Compound; Case; lab value; Theory; a-axis lattice constant [Å]; Lattice parameter b [Å]; c-axis lattice parameter [Å]; ρ [g/cc]; Mean nearest-neighbour (NN) spacing [Å]; Shortest bond length from O to its first coordination sphere [Å]
gamma-TaNO; -0.8% biaxial strain in the (100) plane; TaNO (C2/m): a = 12.931, b = 3.874, c = 6.698 Å (powder X-ray diffraction, on the paper's own axes); HSE06; 13.11; 3.823; 6.653; 8.790; 1.936; 1.899